compound & space group & case & theory & remark & net magnetic moment [μB/atom] & experiment \\
\hline
Zn3N4Te & Pmn21 & - & r²SCAN & - & 0.0 & - \\
MgAl$_{2}$SnS$_{5}$ & P$\bar{3}$m1, No. 164 & - & r²SCAN+rVV10 & - & 0.0 & - \\
Nb$_{2}$MnFeIr$_{2}$Al$_{2}$ & P$\bar{4}$m2, No. 115 & -0.75% biaxial strain in the (001) plane & MS1 & - & 0.1 & - \\
As$_{2}$Se$_{2}$S & R$\bar{3}$m, No. 166 & - & HSE06+D3 & - & 0.0 & - \\
MnCo$_{3}$ & Fm$\bar{3}$m, No. 225 & - & r²SCAN & - & 2.3 & Co0.75Mn0.25 (alloy, Fm-3m): saturation moment per atom = 0.5 μB (magnetisation) \\
Cu$_{2}$CoF$_{6}$ & P$\bar{1}$, No. 2 & - & r²SCAN+U & - & 0.0 & - \\
Mg$_{8}$V$_{5}$O$_{16}$ & P1, No. 1 & - & r²SCAN+U & - & 0.0 & - \\
MnIrCoGe & F-43m & at 9 GPa & SCAN & - & 1.3 & - \\
antiperovskite Ce$_{3}$InC & - & - & r²SCAN & - & 0.5 & - \\
D019 WCo$_{3}$ & - & - & r²SCAN & - & 0.0 & - \\
CdAlCrO$_{4}$ & P4$_{1}$22, No. 91 & - & r²SCAN+U & - & 0.0 & - \\
Ta$_{3}$Pt$_{4}$C & P6$_{3}$/m, No. 176 & - & r²SCAN & the magnetic order is undecided & 0.2 & - \\